DFT results

formula; space group; method; remark; result; measured
manganese iron sulfide (Mn3FeS4); No. 31; r2SCAN; -; "largest local moment 4.12 μ_B; magnetic polarization J 0.07 T; min(E_non-FM) − EFM -197 meV per magnetic atom"; -
tantalum cobalt nickel boride (Ta2Co13Ni8B6); No. 225; r2SCAN; -; "largest local moment 2.03 μ_B; magnetic polarization J 0.75 T; abs((N_↑ − N_↓)/(N_↑ + N_↓)) at EF 15 %; min(E_non-FM) − EFM 30 meV per magnetic atom"; -
titanium manganese germanide (Ti6MnGe); No. 81; r2SCAN; -; "largest local moment 2.66 μ_B; magnetic polarization J 0.06 T; abs((N_↑ − N_↓)/(N_↑ + N_↓)) at EF 9 %; min(E_non-FM) − EFM 14 meV per magnetic atom"; -
FePO4; No. 63; HSE06; -; "largest local moment 4.01 μ_B; magnetic polarization J 0.00 T; min(E_non-FM) − EFM -16 meV per magnetic atom"; FePO4 (Pnma): ordered moment 4.15 μB (for Fe, at 2 K, by neutron diffraction, on a powder)
MgVSiO4; P4122; r2SCAN; -; "largest local moment 2.07 μ_B; magnetic polarization J 0.00 T; min(E_non-FM) − EFM -290 meV per magnetic atom"; -
copper indium oxide (Cu5InO4); No. 2; r2SCAN; the magnetic order is undecided; "largest local moment 0.06 μ_B; magnetic polarization J 0.00 T; abs((N_↑ − N_↓)/(N_↑ + N_↓)) at EF 52 %"; -
cesium iron oxide (Cs2FeO4); No. 62; r2SCANh; the magnetic order is undecided; "largest local moment 1.37 μ_B; magnetic polarization J 0.00 T; min(E_non-FM) − EFM 0.0 meV per magnetic atom"; -
weberite-type Ba2U2O7; -; r2SCAN+U; the magnetic order is undecided; "largest local moment 0.90 μ_B; magnetic polarization J 0.00 T; min(E_non-FM) − EFM -3 meV per magnetic atom"; -